## Mg3Zn9Al2 (Immm)
r2SCAN results
average Bader volume of Mg: 6.9 Å3
average Bader volume of Zn: 20.4 Å3
average Bader volume of Al: 13.6 Å3

## monolayer α-In2Se3 (tetrahedral In down) on Sc(10-10)
r²SCAN+rVV10 results
remark: the sheet didn't stay whole
work of adhesion W_adh for rigid separation: 7.42 J m-2
interlayer distance: 0.509 Å
work function Φ of the contact: 3.67 eV
vacuum level change (sheet-covered minus bare surface): 1.63 eV

## CaO21P6Ta2 (C2/m, No. 12), Gd_Ca defect
r²SCAN with HSE06 band edges results
remark: further charges may be stable; 4f levels left out
charge-state transition level (+1/0) referenced to the VBM: 3.83 eV
charge-state transition level (+1/0) under the CBM: 0.99 eV

## CdSb (Pbca, No. 61)
SCAN results
calculated E_gap: 0.00 eV
lab value: band gap = 0.45 eV (300 K, quoted from Ermanis and Miller)

## Y3NbN4 (Cmmm)
PBEsol results
atomic volume: 13.0 Å3/atom

## C3O2 (Cmce)
rev-vdW-DF2 results
atomic volume: 14.8 Å3/atom

## MgO6Si2Zn (P3m1, No. 156)
r2SCAN results
threshold energy for strong absorption (10 per micrometer): 4.304 eV
optical reflectivity at a wavelength of 589 nm: 10.33 %
RI at 589 nm: 1.946
optical extinction coefficient at a wavelength of 589 nm: 0.031
RI at 193 nm: 2.002
optical extinction coefficient at a wavelength of 193 nm: 0.485

## KMnF4·H2O (C2/c, No. 15), (10-1) surface, H-terminated, with HO beneath
r²SCAN+U results
surface energy per unit area: 0.23 J m-2

## ordered Sc0.5Al0.5N (Pmc21, No. 26)
DD-r²SCANH results
calculated E_gap: 3.28 eV

## Ti6Zn2C (P4/mmm)
HSE06 results
stiffness matrix element C33: 222.6 GPa
stiffness matrix element C44: 103.7 GPa
Voigt-Reuss-Hill Poisson ratio ν_VRH: 0.214
longitudinal sound speed in the polycrystalline material: 7.164 km s⁻¹
polycrystalline shear wave velocity: 4.322 km s⁻¹
θ_D from the mean sound velocity: 575.9 K

## Cl3InTa (R-3, No. 148)
r²SCAN+rVV10 results
atomic volume: 25.4 Å3/atom

## Na2PtSe2 (Cmc21), Pt on Na's site, site 4a at 0 0.06 0, in the growth that favours it most
r²SCAN with HSE06 band edges results
formation energy ΔE_f with the Fermi level at the center of the bandgap: 1.30 eV

## Mn2O6Sr3 (I4/mmm, No. 139), for T = 300 K
r²SCAN+U results
frequency below which phonons contribute 50% of κ_L: 77 cm-1
frequency below which phonons contribute 90% of κ_L: 297 cm-1

## AlNZr3 (Cmcm, No. 63)
r2SCAN results
mean coefficient of linear thermal expansion at 100 K: 3.4 ppm/K
mean coefficient of linear thermal expansion at 200 K: 5.8 ppm/K
mean coefficient of linear thermal expansion at room temperature: 6.7 ppm/K
mean coefficient of linear thermal expansion at 400 K: 7.2 ppm/K
mean coefficient of linear thermal expansion at 500 K: 7.4 ppm/K
mean coefficient of linear thermal expansion at 700 K: 7.5 ppm/K

## AsKSSe (Cc, No. 9)
r²SCAN+rVV10 results
zz component of the K electric-field-gradient tensor in its principal axis system: 1.98 ×10²¹ V/m²
quadrupole asymmetry parameter for potassium: 0.42
K quadrupolar coupling magnitude: 2.89 MHz
max. NQR freq. (K): 1.49 MHz
zz component of the As electric-field-gradient tensor in its principal axis system: -21.3 ×10²¹ V/m²
quadrupole asymmetry parameter for arsenic: 0.34

## rhombohedral Se (R-3, No. 148), at 4.5 GPa
HSE06+D3 results
atomic volume: 23.0 Å3/atom
lab value: Se (R-3) at ambient pressure: volume = 27.51 Å³/atom (diffraction)

## Br4GaHgSnTl (Cm, No. 8)
PET-MAD-S 1.6 (machine-learned potential) results
formation energy per atom: -0.77 eV atom⁻¹

## AuBa2Ir3Sn4 (P-4m2, No. 115)
r2SCAN results
ħω_p: 3.55 eV
rms band velocity at the Fermi level: 4.17 ×10⁵ m/s
electrical resistivity times electron MFP: 17.7 ×10⁻¹⁶ Ω m²
lowest plasma frequency ω_p: 1.80 eV
plasma frequency along the direction where it is highest: 4.15 eV
best-axis ρλ: 13.1 ×10⁻¹⁶ Ω m²

## rhombohedral AlBiO3 (R3c, No. 161)
r²SCAN+D3(BJ) results
atomic volume: 11.0 Å3/atom

## Ba3Ga4O9 (P-1, No. 2), (001) surface, Ga-terminated, with 3 O, Ba and BaGaO beneath, from the bulk band edges
HSE06 results
surface electron affinity χ: 1.78 eV

## B16Ir19Mg10 (I-43m, No. 217), (211) surface, terminated by 2 B, with Mg6Ir2 beneath
r2SCAN results
WF: 4.15 eV

## ScTe2Tl (R3m, No. 160)
PBEsol results
atomic volume: 30.2 Å3/atom

## AlHfPt6 (P4/mmm, No. 123)
r2SCAN results
bulk modulus K: 247 GPa

## ClFHg2In2 (Pmc21, No. 26)
r²SCAN+rVV10 results
bandwidth of hyperbolic dispersion: 0.15 eV
average interband ε₂ between 800 and 2500 nm: 8.1